First-principles data

r²SCAN gives Bi2Ra3O6 (I4/mmm) an average volume per atom of 20.3 A^3/atom.
r²SCAN gives GaCo3Fe2 (P2/m) an average volume per atom of 11.5 A^3/atom.
N12 gives PdTi6Se2 (P-62m) an average volume per atom of 15.6 A^3/atom.
MACE-MPA-0 (machine-learned potential) gives ZnCd2Mg2Se5 (Cm) an average volume per atom of 27.6 A^3/atom.
r2SCAN+rVV10 gives Sn2ZnSb2 (I4_1/amd) an average volume per atom of 31.9 A^3/atom.
PBEsol predicts that Sn2In2Ag (Fmm2) has an average volume per atom of 23.8 A^3/atom.
r²SCAN predicts that NbTaLi2O6 (R3) has an average volume per atom of 10.5 A^3/atom.
r2SCAN+rVV10 gives BiAsO4 (I4_1/a) an average volume per atom of 12.5 A^3/atom. As measured, it has a volume of 12.58 Å³/atom (diffraction).
r²SCAN gives W3Y2Ba6O18 (R-3m) an average volume per atom of 14.8 A^3/atom.
r2SCAN+rVV10 gives MgCN2 (R-3m) an average volume per atom of 10.7 A^3/atom.
r²SCAN gives a chemically disordered alloy of (Lu0.25In0.75)2Si2O7 (C2/m) an average volume per atom of 12.1 A^3/atom.
r2SCAN+rVV10 gives KRb2AsBr6 (Fm-3m) an average volume per atom of 36.1 A^3/atom.
PET-MAD-S 1.6 (machine-learned potential) predicts that CuAuSb (P2_13) has an average volume per atom of 19.4 A^3/atom.
PBEsol predicts that AlCu2Zr5 (I4/mmm) has an average volume per atom of 18.5 A^3/atom.
PET-OMat-S (machine-learned potential) gives Bi3Sn2Au4 (C2/m) (remark: doubtful: it relaxed to a cell whose proportions differ from the given one's by over 8%) an average volume per atom of 25.7 A^3/atom.
PBEsol predicts that Fe4NiAl5 (P4/mmm) has an average volume per atom of 11.5 A^3/atom.